First-principles data

α-nickel(II) sulfide (P6₃/mmc, no. 194) (at 15 GPa) was studied in SevenNet-0 (machine-learned potential) (remark: doubtful: it relaxed to a cell whose proportions differ from the given one's by over 8%), where its V/N equals 11.9 Å³/atom. As measured, NiS (P63/mmc) at ambient pressure has a volume of 13.60 Å³/atom (diffraction).